Experiment gives unstrained ZnS (P63mc) a volume of 19.81 Å³/atom (diffraction).
Task: estimate the DFT-LDA result for hexagonal ZnS ((0001) biaxial strain, ε = +1.5%).
Answer: cell volume per atom 19.1 Å³ per atom

Task: estimate the r2SCAN meta-GGA result for K2MgBi6 (P-3m1).
Answer: cell volume per atom 33.8 Å³ per atom

Q: What does TPSS give for rock-salt SiC (remark: doubtful: it includes the strain energy of another functional's geometry)?
A: The energy relative to zinc blende is 753.1 meV/atom.

Task: estimate the DFT (r2SCAN) result for CrSCl (Pmmn) (start: r²SCAN).
Answer: r2SCAN mean-field band gap underlying one-shot GW 1.04 eV

Q: What does G0W0 from r2SCAN (with r2SCAN's spin-orbit coupling added) give for LiSbP2Se6 (P21, no. 4)?
A: The theoretical direct QP gap (G₀W₀+SOC) is 2.24 eV and the theoretical G0W0+SOC direct–fundamental gap difference is 0.08 eV.

As measured, SrS (NaCl type, Fm-3m) at ambient pressure has a smallest direct gap of 4.83 eV (single crystal, 2 K, direct gap at X point).
Task: estimate the HSE06@PBE result for B1 SrS (at 2 GPa).
Answer: theoretical lowest direct band-gap energy E_dir 3.919 eV

Q: What does DFT (PBEsol) give for Ge9As2Te9 (Cm, no. 8)?
A: The theoretical density is 6.33 g/cm3.

Task: estimate the PET-OMAD-S (machine-learned potential) result for MgZnO2 (R-3m) (-0.8% uniaxial strain along [1-100]).
Answer: lowest zone-center optical phonon frequency (negative if imaginary) 169.4 1/cm

Task: estimate the r2SCAN meta-GGA result for Nb2ZrC3 (P-3m1, no. 164) (at the lattice parameters of Hf2ZrC3).
Answer: ρ × λ parallel to the c axis 14.68 10⁻¹⁶ Ω m²

Task: estimate the r2SCAN+rVV10 result for ordered Rb0.5K0.5Se (P-62m, no. 189).
Answer: theoretical density 3.25 g/cm3, E_hull (compound itself excluded from the hull) 7 meV/atom and cohesive energy per atom 2.90 eV atom⁻¹

Task: estimate the r2SCAN meta-GGA result for Na6MnS4 (P63mc, no. 186).
Answer: magnetic moment per atom 0.00 μB/atom

Q: What does DFT (PBE) give for La2MoO4F (I4/m, no. 87) (NM calculation)?
A: The theoretical Eg is 1.01 eV.

Task: estimate the DFT (PBEsol) result for a sheet of MoTe2.
Answer: enthalpy of formation -0.26 eV atom⁻¹

Q: What does r2SCAN meta-GGA give for PdPtB (Fdd2)?
A: The theoretical density is 13.60 g/cm3, the cohesive energy per atom is 5.62 eV atom⁻¹ and the density of states at the Fermi level is 0.28 per eV per atom.

Q: What does r2SCAN meta-GGA give for ordered Hf0.2Zr0.8C (I4/m, no. 87)?
A: The enthalpy of formation is -1.02 eV atom⁻¹.

Task: estimate the PBEsol+D3 result for a two-dimensional structure of BiSbSe3.
Answer: enthalpy of formation -0.27 eV atom⁻¹

Q: What does DFT (PBE) give for K2PdC2 (P-3m1, no. 164) (uniaxial strain ε = +1.5% along [0001])?
A: The electron effective mass m* is 0.39 m_0.

Task: estimate the r2SCAN meta-GGA result for CuGaCl4 (P-42c, no. 112).
Answer: electron effective mass m* 0.54 m_0

In the lab, K (Im-3m) shows a volume of 71.77 Å³/atom (66 K, diffraction).
Q: What does DFT (PBEsol) give for fcc K (remark: doubtful)?
A: The cell volume per atom is 70.9 Å³ per atom.

Task: estimate the r2SCAN meta-GGA result for LuYSnI2 (P2/m, no. 10).
Answer: enthalpy of formation -1.24 eV atom⁻¹

Q: What does r2SCAN meta-GGA give for CoBe3 (P3m1, no. 156)?
A: The bulk modulus is 155 GPa.

When CdS (F-43m) is measured, the band gap is 2.42 eV (sphalerite, 298 K).
Q: What does GW (G0W0 from PBE) give for zinc-blende CdS (F-43m)?
A: The theoretical lowest direct band-gap energy E_dir is 1.875 eV.

Task: estimate the DFT (PBEsol) result for Va_Nb[0] in TiNbSi4 (Amm2, no. 38) (30-atom host supercell).
Answer: N(E) within ~0.4 eV of EF 0.309 states/eV per atom

Q: What does DFT (PBEsol) give for AgAl3 (I4/mmm, no. 139)?
A: The bulk modulus is 92 GPa.

Task: estimate the r2SCAN+rVV10 result for Tl2Hg3Ge2Se8 (P222).
Answer: bulk modulus 29 GPa

Q: What does r2SCANh give for Zn2GaPN4 (I-4)?
A: The theoretical Eg is 3.72 eV.

Q: What does r2SCAN+D4, averaged at 300 K give for MoTeSe (P-3m1, no. 164)?
A: The avg. mh* is 1.26 m_0.

Q: What does r2SCANh give for MgCd2(O2)3 (C2/m, no. 12)?
A: The theoretical Eg is 2.67 eV.

Task: estimate the r2SCAN meta-GGA result for Sm2O3 (R-3c, no. 167) (remark: 4f moments left out).
Answer: magnetic moment per atom 0.00 μB/atom

Task: estimate the r2SCAN meta-GGA result for VSiO3 (R-3, no. 148).
Answer: max. atomic moment 2.02 μB, magnetisation μ0M 0.00 T and min(E_non-FM) − EFM -450 meV per magnetic atom

As measured, Zn (P63/mmc) has a plasma energy of 10.01 eV and a plasma energy of 10 eV.
Q: What does r2SCAN meta-GGA give for hexagonal close-packed Zn?
A: The N(E) within ~0.2 eV of EF is 0.183 states/eV per atom, the mean Fermi velocity ⟨vF⟩ is 15.25 10⁵ m/s, the direction-averaged ωp is 9.151 eV, the basal-plane Drude plasma energy ħω_p is 8.581 eV, the bare c-axis plasma frequency ωp,c is 10.20 eV and the ρ0λ averaged over transport directions is 9.545 10⁻¹⁶ Ω m².

Task: estimate the DFT (PBEsol) result for ordered Ga0.5Sc0.5N (R3m, no. 160) (at the lattice parameters of GaAlN2) (remark: without LO-TO splitting).
Answer: top zone-centre optical mode 774 1/cm